Ir2Se3 (space group R-3c) by r2SCAN → formation energy -0.33 eV/atom
zinc-blende boron nitride, under 2 GPa by GW (G₀W₀@PBE) → calculated smallest direct gap 11.07 eV; vs expt.: BN (hexagonal layered, P63/mmc): smallest direct gap 6.36 eV (film, 300 K, photocurrent excitation spectroscopy)
Ru2Pt (space group P-3m1) by PBE → density of states within about 0.2 eV of the Fermi level 1.092 states/eV per atom, mean Fermi velocity 4.957 10⁵ m/s
Ruddlesden-Popper Ba$_3$Zr$_2$S$_7$ (space group I4/mmm) by r²SCAN, of the electrons alone, at long wavelengths → birefringence 0.123, refractive index 2.661
Ba$_3$Pd$_2$O$_4$Br$_2$ (space group I4/mmm) by HSE06 → volume 20.7 Å³/atom
MoReS2Se2 (space group P-6m2), -0.5% uniaxial strain along [1-100] by PBE+D3(BJ) → volume 18.0 Å³/atom
Bi$_4$SSe$_5$, $\mathrm{Ga_{Bi}}$ (site 2 of 4) in a sheet, 1/8 substitution by PBEsol → ionization energy 5.89 eV
Ruddlesden-Popper Sr$_2$MnO$_4$, +1.6% (001) biaxial strain by PBE → lattice constant a 3.874 Å, lattice constant c 12.49 Å, density 5.214 g/cm³, mean distance to the nearest neighbour 2.102 Å, shortest distance from O to its first shell of neighbours 1.937 Å, longest distance from O to its first shell of neighbours 1.945 Å; vs expt.: unstrained Sr2MnO4 (β, K2NiF4 type, I4/mmm): a = 3.787, c = 12.496 Å (data taken at 300 and 4.2 K, neutron powder diffraction)
trigonal AgBe3S5Sc (space group P3m1, #156) by r2SCAN → volume 16.9 Å³/atom
ZnTe, doped with 10^19.1 cm⁻³ P and 10^20.7 cm⁻³ S, grown at 1000 °C with anion share 0.5 by VASP (PBEsol) → log10 of the holes per cm³ 19.21, acceptor level 0.0447 eV, log10 of the compensating charge per cm³ 13.83, supersaturation -0.0166 eV
A-type yttrium sesquioxide (space group P$\bar{3}$m1) by PBEsol → volume 13.2 Å³/atom; vs expt.: Y2O3 (Ia-3): volume 14.89 Å³/atom (diffraction)
Bi$_3$SbSe$_2$Te$_4$ (space group Pm), 2D slab, thickness 1 layer by PBE+D3(BJ) → cleavage energy 0.43 J/m2
KMnF$_3$ (potassium trifluoromanganate) (space group P4/mmm), keeping the KFeF$_3$ lattice by optB88-vdW → largest spin moment on one atom 4.511 μB; vs expt.: unstrained KMnF3 (Pnma): ordered moment 4.8 μB (for Mn, 10 K, neutron powder diffraction)
ZnTe (zinc telluride) (space group P6$_3$/mmc) by PBE → volume 30.6 Å³/atom; vs expt.: ZnTe (F-43m): volume 28.08 Å³/atom (diffraction)
PbSnO$_3$ (lead metastannate) (space group R3c) by at 0 K, r²SCAN → largest clamped Pockels coefficient r 11.59 pm/V, clamped n³r in the best direction 146.4 pm/V, largest clamped n³r over the permittivity along the field 2.88 pm/V
SrPdTeO$_6$ (space group P312) by r²SCAN+rVV10 → calculated least direct gap 2.15 eV
TiSnS$_4$ (space group I$\bar{4}$) by PBEsol (remark: doubtful) → mean electronic relative permittivity 7.318, long-wavelength refractive index (mean over directions) 2.705
Pt$_2$CuZn (space group Fm$\bar{3}$m) by PBEsol → volume 13.5 Å³/atom
ScMnCo$_3$Si (space group P3m1) by r2SCAN → density 6.95 g/cm³, cohesive energy 4.72 eV/atom, states at Fermi level 0.397 per eV per atom
TlIn$_3$AsP$_3$ (space group Pmm2) by r²SCAN+rVV10 → net magnetic moment 0.00 μB/atom
Ca$_3$PCl$_3$ (space group Pm$\bar{3}$m), +3% equibiaxial strain in (001), other strain components zero by PBEsol → energy relative to the unstrained cell 14.26 meV/atom, mean in-plane stress, positive in tension 2.905 GPa
GaCl$_3$ (gallium chloride) (space group P2$_1$/c), NM calculation by r²SCAN+rVV10 → density 2.73 g/cm³, cohesive energy 3.11 eV/atom; vs expt.: GaCl3 (phase not stated): cohesive energy 2.97 eV per atom (heats of formation); GaCl3 (triclinic, P-1): density 2.47 g/cm³
BaYbIn2Sn2 (space group P-6m2) by r2SCAN → formation energy -0.63 eV/atom
blue gold (AuIn$_2$), under 3 GPa by PBEsol → elastic constant C44 27.91 GPa, Poisson's ratio (Hill average) 0.374, longitudinal speed of sound in a polycrystal 3.382 km/s, transverse speed of sound in a polycrystal 1.519 km/s, elastic Debye temperature 181.2 K; vs expt.: AuIn2 (Fm-3m) at ambient pressure: Debye temperature 187 K